First-principles data

According to DFT-HSE06, KInO (space group C2/m) has a calculated band gap of 0.87 eV.

According to GFN1-xTB (tight binding), beta-SiC ((001)-plane biaxial strain: +1%) has a calculated band gap of 1.84 eV. Experiment gives unstrained SiC (3C, F-43m) a band gap of 2.3 eV (indirect).

At the DD-r2SCANH with spin-orbit coupling level, BaTiWO6 (space group P6322) shows a calculated band gap of 5.31 eV.

At the DFT-HSE06 level, Na4CO4 (space group P-1) shows a calculated band gap of 4.92 eV.

At the r2SCAN+rVV10 level, CsBi₂ClF₆ (space group P3̄m1) shows a calculated band gap of 5.05 eV.

According to DFT-HSE06, LuOF (space group R3̄m) has a calculated band gap of 6.33 eV.

According to DFT-HSE06, NdTiTaO₆ (space group Pna2₁) (remark: 4f levels left out) has a calculated band gap of 4.72 eV.

According to HSE06@PBE, Ga₂AlP₂Sb (space group I4̄m2) (with the lattice vectors of Ga₂AlP₂As) has a calculated band gap of 1.34 eV.

At the DFT-HSE06 level, Ba₂PdUO₆ (space group I4/m) shows a calculated band gap of 2.74 eV.

According to GW (G0W0@r2SCAN), CsAu (space group Pnma) (start: r²SCAN) has a calculated band gap of 1.45 eV. Measurements on CsAu (Pm-3m) find an optical gap of 2.5 eV (strong excitonic absorption threshold, weaker absorption at lower energies, optical absorption).

According to r2SCAN+rVV10, CaLa₃C (space group R3̄m) has a calculated band gap of 0.00 eV.

At the DFT-PBEsol level, LaIrGe3 (space group I4mm) (on the lattice of LaIrSi3) shows a calculated band gap of 0.00 eV. In the lab, unstrained LaIrGe3 (I4mm) shows a band gap of 0 eV (a metal, no gap).

According to r2SCAN+rVV10, Cs₂OsONI₅ (space group I4mm) has a calculated band gap of 1.84 eV.

According to TPSS, LuAg₂ (space group I4/mmm) has a calculated band gap of 0.00 eV.

At the DFT-HSE06 level, HgAuI₃ (space group Cc) shows a calculated band gap of 2.52 eV.

According to DFT-HSE06, zinc-blende ZnS (space group F-43m) (-2.4% uniaxial strain along [111], other dimensions held) has a calculated band gap of 3.49 eV. Measurements on unstrained ZnS (sphalerite, F-43m) find a band gap of 3.54 eV (298 K).